Experimental results

Mn2CuO4 (Fd-3m, Z = 8, diffraction) by measurement -> cell volume V 573.9 Å³
Cs (bcc, Im-3m, 2 atoms per cell) by measurement -> cell volume V 231.6 Å³
Ni3Ti (DO24, P63/mmc, Z = 4) by measurement -> cell volume V 186.9 Å³
ZnSiO3 (C2/c, Z = 8, diffraction) by measurement -> cell volume V 442.2 Å³
BaGe2P2 (P42mc, Z = 4, diffraction) by measurement -> cell volume V 493.3 Å³
Na3PuO4 (Fmmm, 64 atoms per cell, 295 K, powder X-ray diffraction) by measurement -> cell volume V 852.3 Å³
LaCu2Sn2 (CaBe2Ge2 type, P4/nmm, Z = 2) by measurement -> cell volume V 211.7 Å³
CsCl (CsCl type, Pm-3m, 2 atoms per cell, 298 K) by measurement -> cell volume V 70.09 Å³
AgC2N4H3 (C2/c, Z = 8, 298 K, diffraction) by measurement -> cell volume V 841.2 Å³
AgIn5Se8 (P-42m, 14 atoms per cell, polycrystal, powder X-ray diffraction) by measurement -> cell volume V 390.3 Å³
SiO2 (Cmc21, Z = 36, 298 K, diffraction) by measurement -> cell volume V 1875 Å³
Co5PB2 (I4/mcm, 32 atoms per cell, powder) by measurement -> cell volume V 299.6 Å³
Dy4NiMg (F-43m, 96 atoms per cell, X-ray diffraction) by measurement -> cell volume V 2488 Å³
Na2H4Pt (I4/mmm, 14 atoms per cell, powder diffraction) by measurement -> cell volume V 188.8 Å³
SiO2 (low cristobalite, P41212, 12 atoms per cell, from used silica brick, X-ray diffraction) by measurement -> cell volume V 171.3 Å³
Zn2SeO3F2 (Pnma, Z = 4, 153 K, diffraction) by measurement -> cell volume V 384 Å³